tetragonal RaLaMgRuO6 (#82) by HSE06 hybrid DFT → calculated minimum direct band gap 2.55 eV
hexagonal sodium radium antimonide NaRaSb (#189) by HSE06 hybrid DFT → calculated minimum direct band gap 1.23 eV, calculated E_g^SOC 1.09 eV, calculated lowest direct bandgap including spin-orbit interaction 1.09 eV
monoclinic lithium lead magnesium oxide Li2PbMg3O6 (#12) by HSE06 hybrid DFT → calculated minimum direct band gap 3.76 eV, calculated E_g^SOC 3.56 eV, calculated lowest direct bandgap including spin-orbit interaction 3.76 eV
orthorhombic calcium copper oxide CaCu2O3 (#51) by r²SCAN+U → calculated minimum direct band gap 1.73 eV
monoclinic molybdenum oxide tribromide (#14) by HSE06 hybrid DFT → calculated minimum direct band gap 1.64 eV
monoclinic dilithium sulfate (#14) by HSE06 hybrid DFT → calculated minimum direct band gap 7.90 eV
tetragonal Li2YAsO (#123) by HSE06 hybrid DFT → calculated minimum direct band gap 0.47 eV, calculated E_g^SOC 0.34 eV, calculated lowest direct bandgap including spin-orbit interaction 0.34 eV
monoclinic strontium calcium tungsten oxide Sr2CaWO6 (#14) by DFT-LDA → calculated minimum direct band gap 3.23 eV [lab value: optical gap 3.6 eV (at room temperature, from the onset of optical absorption)]
monoclinic thallium lanthanum holmium sulfide Tl3La2HoS6 (#12) by HSE06 hybrid DFT (remark: 4f levels left out) → calculated minimum direct band gap 2.68 eV, calculated E_g^SOC 2.26 eV, calculated lowest direct bandgap including spin-orbit interaction 2.63 eV
Dy2HfO5 (Cmcm) by HSE06 hybrid DFT (remark: 4f levels left out) → calculated minimum direct band gap 5.82 eV, calculated E_g^SOC 5.66 eV
monoclinic C4H4F3LiO6S (#14) by HSE06 hybrid DFT → calculated minimum direct band gap 8.05 eV, calculated E_g^SOC 8.05 eV
monoclinic P2TeS8 (#12) by HSE06 hybrid DFT → calculated minimum direct band gap 1.69 eV, calculated E_g^SOC 1.62 eV, calculated lowest direct bandgap including spin-orbit interaction 1.62 eV